First-principles data

Experimentally, CuSCN (Pbca) has a = 6.662, b = 10.994, c = 7.224 Å (diffraction, on the paper's own axes). According to revPBE+D3, alpha-copper(I) thiocyanate has an a of 6.475 angstrom, a b of 10.975 angstrom and a c-axis length of 7.036 angstrom.

At the PET-OMat-S (machine-learned potential) level, InAsS4 (#82) shows a softest optical mode frequency at q = 0 (negative if unstable) of 56.33 cm⁻¹.

At the r²SCAN+rVV10 level, SrPd2F6 (#12) (remark: has imaginary modes) shows a largest imaginary phonon frequency of -34 cm⁻¹, an ω_max of 606 cm⁻¹ and a maximum ωLO(Γ) of 606 cm⁻¹.

According to r2SCAN meta-GGA, ZrTa2Mn9 (#166) has a n(Zr 4d) per atom summed over filled states of 3.3, a DOS-weighted average of E − EF over occupied Zr 4d states of -2.02 eV, a n(Ta 5d) per atom summed over filled states of 4.2, a DOS-weighted average of E − EF over occupied Ta 5d states of -2.13 eV, a n(Mn 3d) per atom summed over filled states of 5.7 and a DOS-weighted average of E − EF over occupied Mn 3d states of -2.91 eV.

At the r²SCAN+rVV10 level, TlPb4LaSe6 (#141) shows a shear modulus μ of 23 GPa and a Young's modulus of 60 GPa.

At the r2SCAN meta-GGA level, La3Cu2Ga (#65) shows a reflectivity at 450 nm of 52 %, a reflectivity at 550 nm of 58 %, a reflectivity at 633 nm of 58 % and a reflectivity at 650 nm of 58 %.

According to r2SCAN meta-GGA, Na2BaTiO4 (#121) (remark: without LO-TO splitting) has an ω_max(Γ) of 724 cm⁻¹.

According to r²SCAN+rVV10, cubic Na(110)/cubic PdCu3(110) has a work of separation (WoS) of 1.63 J/m2, a shortest nearest-neighbor distance across the interface of 2.75 angstrom and a contact potential difference Φ(film) − Φ(substrate) of -1.52 eV.